DFT results

beta-ZrSi [Cmcm, no. 63]
functional: DFT (PBEsol)
frequency of the lowest Γ-point optical mode (negative values denote imaginary frequencies): 162.5 cm-1
average linear CTE at 300 K: 7.122 ×10⁻⁶ K⁻¹
mode-averaged Grüneisen parameter at T = 300 K: 1.532
isobaric heat capacity at 300 K: 44.42 J/(mol K)
absolute entropy at 298.15 K: 47.42 J/(mol K)
experiment: ZrSi (phase not stated): linear thermal expansion coefficient 8.3 10⁻⁶/K

Zr3C2N [I4/mmm, no. 139]
functional: DFT (PBEsol)
frequency of the lowest Γ-point optical mode (negative values denote imaginary frequencies): 185.4 cm-1
average linear CTE at 300 K: 5.596 ×10⁻⁶ K⁻¹
mode-averaged Grüneisen parameter at T = 300 K: 1.628
isobaric heat capacity at 300 K: 115.98 J/(mol K)
absolute entropy at 298.15 K: 105.00 J/(mol K)

Al2B3P5 [Imm2]
functional: DFT (PBEsol)
frequency of the lowest Γ-point optical mode (negative values denote imaginary frequencies): 100.0 cm-1
average linear CTE at 300 K: 2.329 ×10⁻⁶ K⁻¹
mode-averaged Grüneisen parameter at T = 300 K: 0.415
isobaric heat capacity at 300 K: 176.6 J/(mol K)
absolute entropy at 298.15 K: 153.7 J/(mol K)

InCdCuS3 [Cm, no. 8]
functional: DFT (PBEsol)
frequency of the lowest Γ-point optical mode (negative values denote imaginary frequencies): 53.17 cm-1
average linear CTE at 300 K: 5.542 ×10⁻⁶ K⁻¹
mode-averaged Grüneisen parameter at T = 300 K: 0.673
isobaric heat capacity at 300 K: 138.30 J/(mol K)
absolute entropy at 298.15 K: 208.02 J/(mol K)

Al2CoFe [Fm-3m, no. 225]
functional: DFT (r2SCAN)
frequency of the lowest Γ-point optical mode (negative values denote imaginary frequencies): 258.9 cm-1
average linear CTE at 300 K: 8.043 ×10⁻⁶ K⁻¹
mode-averaged Grüneisen parameter at T = 300 K: 1.519
isobaric heat capacity at 300 K: 87.28 J/(mol K)
absolute entropy at 298.15 K: 82.04 J/(mol K)

Cu2TiMg [Fm-3m, no. 225]
functional: PET-OMAD-S (machine-learned potential)
frequency of the lowest Γ-point optical mode (negative values denote imaginary frequencies): 116.2 cm-1
average linear CTE at 300 K: 14.57 ×10⁻⁶ K⁻¹
mode-averaged Grüneisen parameter at T = 300 K: 1.732
isobaric heat capacity at 300 K: 94.64 J/(mol K)
absolute entropy at 298.15 K: 126.84 J/(mol K)

ordered AlP0.8As0.2 [I-4m2, no. 119]
functional: DFT (PBEsol)
frequency of the lowest Γ-point optical mode (negative values denote imaginary frequencies): 84.12 cm-1
average ε∞: 8.558
average linear CTE at 300 K: 2.501 ×10⁻⁶ K⁻¹
mode-averaged Grüneisen parameter at T = 300 K: 0.379
isobaric heat capacity at 300 K: 41.90 J/(mol K)
absolute entropy at 298.15 K: 46.54 J/(mol K)

GaAlB2N4 [Pm]
functional: PET-OMAD-S (machine-learned potential)
frequency of the lowest Γ-point optical mode (negative values denote imaginary frequencies): 196.8 cm-1
average linear CTE at 300 K: 3.680 ×10⁻⁶ K⁻¹
mode-averaged Grüneisen parameter at T = 300 K: 1.046
isobaric heat capacity at 300 K: 107.28 J/(mol K)
absolute entropy at 298.15 K: 69.104 J/(mol K)

CSi5 [P2/m, no. 10]
functional: DFT (r2SCAN)
frequency of the lowest Γ-point optical mode (negative values denote imaginary frequencies): 120.6 cm-1
average linear CTE at 300 K: 2.634 ×10⁻⁶ K⁻¹
mode-averaged Grüneisen parameter at T = 300 K: 0.470
isobaric heat capacity at 300 K: 111.24 J/(mol K)
absolute entropy at 298.15 K: 99.90 J/(mol K)

wurtzite CdSe [P6_3mc, no. 186]
functional: DFT (PBEsol)
frequency of the lowest Γ-point optical mode (negative values denote imaginary frequencies): 29.78 cm-1
average linear CTE at 300 K: 3.409 ×10⁻⁶ K⁻¹
linear thermal expansion coefficient perpendicular to the c axis at 300 K: 3.862 ×10⁻⁶ K⁻¹
linear thermal expansion coefficient parallel to the c axis at 300 K: 2.503 ×10⁻⁶ K⁻¹
mode-averaged Grüneisen parameter at T = 300 K: 0.377
isobaric heat capacity at 300 K: 48.18 J/(mol K)
experiment: linear thermal expansion coefficient 3.8 10⁻⁶/K (300 K), linear thermal expansion coefficient 3.7 10⁻⁶/K (wurtzite, in the basal plane, 300 K), linear thermal expansion coefficient 2.9 10⁻⁶/K (hexagonal, along c), heat capacity 49.4 J/(mol K) (hexagonal, point group 6mm, single crystal, 298 K)

marcasite FeTe2 [Pnnm], at 1.5 GPa
functional: PET-OMAD-S (machine-learned potential)
frequency of the lowest Γ-point optical mode (negative values denote imaginary frequencies): 103.7 cm-1
average linear CTE at 300 K: 9.186 ×10⁻⁶ K⁻¹
mode-averaged Grüneisen parameter at T = 300 K: 1.576
isobaric heat capacity at 300 K: 70.98 J/(mol K)
absolute entropy at 298.15 K: 95.85 J/(mol K)
experiment: FeTe2 (Pnnm) at ambient pressure: heat capacity 73.65 J/(mol K) (298.15 K, calorimetry), standard entropy 100 J/(mol K) (298.15 K, evaluated compilation)

ordered Sc0.5Al0.5N [P4/nmm, no. 129]
functional: DFT (PBEsol)
frequency of the lowest Γ-point optical mode (negative values denote imaginary frequencies): 163.9 cm-1
average linear CTE at 300 K: 9.500 ×10⁻⁶ K⁻¹
linear thermal expansion coefficient perpendicular to the c axis at 300 K: 12.51 ×10⁻⁶ K⁻¹
linear thermal expansion coefficient parallel to the c axis at 300 K: 3.486 ×10⁻⁶ K⁻¹
mode-averaged Grüneisen parameter at T = 300 K: 2.098
isobaric heat capacity at 300 K: 36.72 J/(mol K)